First-principles data

When AlMoTi$_{2}$C$_{2}$ (No. 156) is calculated with DFT (PBEsol), the single-crystal elastic constant C33 is 323.4 GPa, the single-crystal elastic constant C44 is 149.0 GPa, the Poisson's ratio (Voigt–Reuss–Hill average) is 0.202, the polycrystalline P-wave velocity is 8.278 km/s, the S-wave velocity of the polycrystalline material is 5.058 km/s and the Debye temperature Θ$_{D}$ from the average sound velocity is 721.7 K.

When Ta (Im-3m) is calculated with revTPSS, the single-crystal elastic constant C33 is 284 GPa, the single-crystal elastic constant C44 is 84.7 GPa and the single-crystal elastic constant C66 is 84.7 GPa. In experiments on it, the C44 is 82.49 GPa (bcc, single crystal, 300 K, adiabatic).

When CsCl-type ruthenium aluminide is calculated with DFT (PBEsol), the single-crystal elastic constant C33 is 340 GPa, the single-crystal elastic constant C44 is 135 GPa and the single-crystal elastic constant C66 is 135 GPa.

We ran DFT (PBEsol) on GaNa$_{2}$BO$_{4}$ (No. 82) and found that its single-crystal elastic constant C33 is 101.9 GPa, its single-crystal elastic constant C44 is 76.85 GPa, its max. Γ phonon freq. (computed cell) is 855.8 cm-1, its Poisson's ratio (Voigt–Reuss–Hill average) is 0.294, its polycrystalline P-wave velocity is 6.725 km/s and its S-wave velocity of the polycrystalline material is 3.631 km/s.

When paraelectric antimony sulfoiodide is calculated with optB86b-vdW, the single-crystal elastic constant C33 is 30.6 GPa and the single-crystal elastic constant C44 is 22.0 GPa.

When ZnTaNi2 (P4/mmm) is calculated with DFT (PBEsol), the single-crystal elastic constant C33 is 233.4 GPa, the single-crystal elastic constant C44 is 125.7 GPa, the Poisson's ratio (Voigt–Reuss–Hill average) is 0.336, the polycrystalline P-wave velocity is 4.926 km/s, the S-wave velocity of the polycrystalline material is 2.446 km/s and the Debye temperature Θ$_{D}$ from the average sound velocity is 350.5 K.

When β-brass (ZnCu) (No. 221) is calculated with BEEF-vdW, the single-crystal elastic constant C33 is 113 GPa, the single-crystal elastic constant C44 is 78.5 GPa and the single-crystal elastic constant C66 is 78.5 GPa. In experiments on ZnCu (Pm-3m), the C44 is 82.4 GPa (experiment).

When half-Heusler CoZrSb (No. 216) is calculated with optB88-vdW, the single-crystal elastic constant C33 is 266 GPa, the single-crystal elastic constant C44 is 65.3 GPa and the single-crystal elastic constant C66 is 65.3 GPa.

When InZr$_{2}$ (No. 194) is calculated with GAM, the single-crystal elastic constant C33 is 214.3 GPa, the single-crystal elastic constant C44 is 51.61 GPa, the Poisson's ratio (Voigt–Reuss–Hill average) is 0.253, the polycrystalline P-wave velocity is 4.977 km/s, the S-wave velocity of the polycrystalline material is 2.862 km/s and the Debye temperature Θ$_{D}$ from the average sound velocity is 333.4 K.

When MgRbP (No. 129) is calculated with hybrid DFT (HSE06), the single-crystal elastic constant C33 is 31.67 GPa, the single-crystal elastic constant C44 is 14.03 GPa, the Poisson's ratio (Voigt–Reuss–Hill average) is 0.209, the polycrystalline P-wave velocity is 4.286 km/s, the S-wave velocity of the polycrystalline material is 2.599 km/s and the Debye temperature Θ$_{D}$ from the average sound velocity is 285.8 K.

When K2CdZnP2 (P-6m2) is calculated with DFT (PBEsol), the single-crystal elastic constant C33 is 40.25 GPa, the single-crystal elastic constant C44 is 15.91 GPa, the Poisson's ratio (Voigt–Reuss–Hill average) is 0.230, the polycrystalline P-wave velocity is 4.473 km/s, the S-wave velocity of the polycrystalline material is 2.648 km/s and the Debye temperature Θ$_{D}$ from the average sound velocity is 296.1 K.

We ran DFT (PBEsol) on Zn$_{2}$Rh$_{4}$TiGe (No. 123) and found that its single-crystal elastic constant C33 is 257.9 GPa, its single-crystal elastic constant C44 is 99.00 GPa, its Poisson's ratio (Voigt–Reuss–Hill average) is 0.344, its polycrystalline P-wave velocity is 5.581 km/s, its S-wave velocity of the polycrystalline material is 2.723 km/s and its Debye temperature Θ$_{D}$ from the average sound velocity is 383.1 K.

We ran DFT (r2SCAN) on Au6NiBi (P4/mmm) (on the lattice of Pd6NiBi) and found that its single-crystal elastic constant C33 is 294.3 GPa, its single-crystal elastic constant C44 is 44.52 GPa, its Poisson's ratio (Voigt–Reuss–Hill average) is 0.448, its polycrystalline P-wave velocity is 4.053 km/s, its S-wave velocity of the polycrystalline material is 1.248 km/s and its Debye temperature Θ$_{D}$ from the average sound velocity is 169.2 K.

We ran DFT (r2SCAN) on Cu3SbSe4 (I-42m) and found that its single-crystal elastic constant C33 is 84.5 GPa, its single-crystal elastic constant C44 is 32.8 GPa and its single-crystal elastic constant C66 is 31.3 GPa.

When half-Heusler BiPdGd is calculated with DFT (PBE), the single-crystal elastic constant C33 is 121 GPa, the single-crystal elastic constant C44 is 35.1 GPa and the single-crystal elastic constant C66 is 35.1 GPa.

We ran hybrid DFT (HSE06) on ZrY$_{2}$N$_{3}$ (No. 164) and found that its single-crystal elastic constant C33 is 410.5 GPa, its single-crystal elastic constant C44 is 153.6 GPa, its Poisson's ratio (Voigt–Reuss–Hill average) is 0.204, its polycrystalline P-wave velocity is 7.962 km/s, its S-wave velocity of the polycrystalline material is 4.856 km/s and its Debye temperature Θ$_{D}$ from the average sound velocity is 671.5 K.